DFT results

SbAsTeSe2 (R3m) by HSE06 hybrid DFT => theoretical E$_{g}$ (direct) 0.48 eV, theoretical E$_{g}$^SOC 0.32 eV, theoretical minimum direct band gap with spin-orbit coupling 0.32 eV
In$_{2}$HfF$_{6}$ (C2/m) by r2SCAN+rVV10 => theoretical E$_{g}$ (direct) 3.13 eV, theoretical E$_{g}$^SOC 2.66 eV
Mg$_{3}$P$_{2}$ (P4$_{2}$/nmc) by HSE06 hybrid DFT => theoretical E$_{g}$ (direct) 2.10 eV; vs experiment: Mg3P2 (Ia-3): band gap 1.6 eV (approximate value)
Li$_{2}$CuCo$_{2}$O$_{6}$ (C2/m) by HSE06 hybrid DFT => theoretical E$_{g}$ (direct) 1.40 eV
CdPo (F$\bar{4}$3m) by HSE06+D3 => theoretical E$_{g}$ (direct) 0.27 eV, theoretical E$_{g}$^SOC 0.00 eV, ρ 7.34 g/cc, energy above the convex hull of competing phases -139 meV/atom; vs experiment: density 7.2 g/cm³ (sphalerite)
CdGaAsSe (R3m) by HSE06 hybrid DFT => theoretical E$_{g}$ (direct) 1.07 eV
Na$_{2}$AgPmBr$_{6}$ (R3) by HSE06 hybrid DFT (remark: 4f levels left out) => theoretical E$_{g}$ (direct) 4.59 eV
Pr2SmN3 (P-3m1) by HSE06 hybrid DFT (remark: 4f levels left out) => theoretical E$_{g}$ (direct) 0.69 eV
YTa$_{3}$S$_{6}$ (P6$_{3}$22) by HSE06 hybrid DFT => theoretical E$_{g}$ (direct) 1.45 eV, ρ 6.90 g/cc, energy above the convex hull of competing phases -75 meV/atom
LiGa$_{3}$O$_{2}$N$_{2}$ (Pmc2$_{1}$) by HSE06 hybrid DFT => theoretical E$_{g}$ (direct) 3.51 eV, theoretical E$_{g}$^SOC 3.51 eV, ρ 5.17 g/cc, energy above the convex hull of competing phases 9 meV/atom
Li6ZnBr8 (Fm-3m) by HSE06 hybrid DFT => theoretical E$_{g}$ (direct) 4.68 eV, theoretical E$_{g}$^SOC 4.60 eV
Sr$_{2}$CrMoO$_{6}$ (C2/m) by HSE06 hybrid DFT => theoretical E$_{g}$ (direct) 1.17 eV
AlTiNbO$_{6}$ (Pc) by HSE06 hybrid DFT => theoretical E$_{g}$ (direct) 3.78 eV
Ba$_{2}$Ni(BO$_{3}$)$_{2}$ (C2/m) by HSE06 hybrid DFT => theoretical E$_{g}$ (direct) 5.26 eV
Cu2GeTeSe2 (Imm2) by HSE06 hybrid DFT => theoretical E$_{g}$ (direct) 0.58 eV, theoretical E$_{g}$^SOC 0.40 eV, theoretical minimum direct band gap with spin-orbit coupling 0.50 eV
Zr$_{2}$GeAsS$_{4}$ (P$\bar{3}$m1) by HSE06 hybrid DFT => theoretical E$_{g}$ (direct) 1.24 eV, theoretical E$_{g}$^SOC 0.60 eV, ρ 3.66 g/cc, energy above the convex hull of competing phases 12 meV/atom
Sr$_{4}$HfO$_{6}$ (R$\bar{3}$c) by GW (G0W0 from r2SCAN) => theoretical E$_{g}$ (direct) 6.00 eV, Z(VBM) 0.77, QP weight at the CBM 0.84, theoretical E$_{g}$^SOC 5.95 eV, theoretical minimum direct band gap with spin-orbit coupling 5.95 eV
TlNbV2O8 (Pnma) by HSE06 hybrid DFT => theoretical E$_{g}$ (direct) 3.70 eV, theoretical E$_{g}$^SOC 3.65 eV, theoretical minimum direct band gap with spin-orbit coupling 3.69 eV
Ag5O2(PO4)2 (P-1) by HSE06 hybrid DFT => theoretical E$_{g}$ (direct) 1.52 eV
CdAlI$_{4}$ (P$\bar{1}$) by HSE06 hybrid DFT => theoretical E$_{g}$ (direct) 3.37 eV, theoretical E$_{g}$^SOC 3.14 eV, theoretical minimum direct band gap with spin-orbit coupling 3.27 eV
Cs$_{2}$HgBr$_{4}$ (Pnma) by HSE06 hybrid DFT => theoretical E$_{g}$ (direct) 3.52 eV, theoretical E$_{g}$^SOC 3.43 eV, theoretical minimum direct band gap with spin-orbit coupling 3.43 eV
BaSrTi$_{2}$O$_{6}$ (I4mm) by HSE06 hybrid DFT => theoretical E$_{g}$ (direct) 3.34 eV, theoretical E$_{g}$^SOC 3.34 eV; vs experiment: Ba0.5Sr0.5TiO3 (alloy, Pm-3m): optical gap 3.96 eV (film); BaSrTi2O6 (alloy, Pm-3m): smallest direct gap 3.96 eV (film, optical transmittance)
CsKSrI$_{4}$ (I4mm) by r2SCAN+rVV10 => theoretical E$_{g}$ (direct) 4.16 eV, theoretical E$_{g}$^SOC 3.88 eV
rock salt NaCl (Fm$\bar{3}$m), at the r²SCAN equilibrium geometry by PBEsol-1/2 => theoretical E$_{g}$ (direct) 7.65 eV; vs experiment: band gap 8.5 eV (rock-salt, approximate)